| formula | space group | method | result | observed |
|---|---|---|---|---|
| InLaS₃ | Pnma, No. 62 | HSE06 hybrid DFT | calculated smallest direct gap 2.01 eV; calculated Eg^SOC 1.79 eV | - |
| Cu2MgSnTe4 | I-4 | HSE06 hybrid DFT | calculated smallest direct gap 0.80 eV; calculated Eg^SOC 0.50 eV | - |
| C₁₅H₁₀N₄ | P1̄, No. 2 | r2SCAN+rVV10 | calculated smallest direct gap 1.02 eV | - |
| SrSeF | Immm | HSE06 hybrid DFT | calculated smallest direct gap 2.11 eV; calculated Eg^SOC 0.50 eV; calculated SOC-corrected minimum direct gap 2.07 eV | - |
| VAgTeO₆ | P3̄1c, No. 163 | HSE06 hybrid DFT | calculated smallest direct gap 1.37 eV; calculated Eg^SOC 1.08 eV; calculated SOC-corrected minimum direct gap 1.33 eV | - |
| Ba3AlN3 | P-1 | HSE06 hybrid DFT | calculated smallest direct gap 2.27 eV; calculated Eg^SOC 2.26 eV; density 5.64 g/cm3; decomposition energy (negative if stable) 93 meV per atom | - |
| trirutile CoSb₂O₆ | - | HSEsol | calculated smallest direct gap 1.96 eV | optical gap = 1.82 eV (powder, UV-visible spectroscopy) |
| MoZnBa₂O₆ | Fm3̄m, No. 225 | HSE06 hybrid DFT | calculated smallest direct gap 3.79 eV; density 6.65 g/cm3; decomposition energy (negative if stable) 13 meV per atom | - |